First-principles data

With r²SCAN+rVV10, we obtain for Pb₂SCl₂ (P3̄m1, No. 164) a calculated least direct gap with spin-orbit coupling of 1.46 eV. Calculations on Sr2SbCl (I41/amd) with r²SCAN+rVV10 yield a calculated least direct gap with spin-orbit coupling of 1.02 eV. Calculations on PbO (Imm2, No. 44) with r²SCAN+rVV10 yield a calculated least direct gap with spin-orbit coupling of 1.75 eV. Measurements on PbO (P4/nmm) find a smallest direct gap of 2.84 eV (300 K, optical absorption). Calculations on Ba₅Cd₂Sb₄O₂ (C2/m, No. 12) with r²SCAN+rVV10 yield a calculated least direct gap with spin-orbit coupling of 0.19 eV. Calculations on Ba₃BiAs (P2₁/c, No. 14) with r²SCAN+rVV10 yield a calculated least direct gap with spin-orbit coupling of 0.78 eV. Calculations on YPaN₂Se (I4mm, No. 107) with r²SCAN yield a calculated least direct gap with spin-orbit coupling of 1.86 eV. Calculations on Ta₁₂WO₃₃ (C2, No. 5) with r²SCAN yield a calculated least direct gap with spin-orbit coupling of 3.15 eV. With r²SCAN+rVV10, we obtain for Cs₂SnBr₄Cl₂ (C2/m, No. 12) a calculated least direct gap with spin-orbit coupling of 2.04 eV.